At the DFT (r2SCAN) level, Mn3Co20B6 (Fm-3m) shows a net moment of 1.3 μB/atom. When Mn3Co20B6 (alloy, Fm-3m) is measured, the saturation moment per atom is 0.6931 μB (6 K, SQUID magnetometry).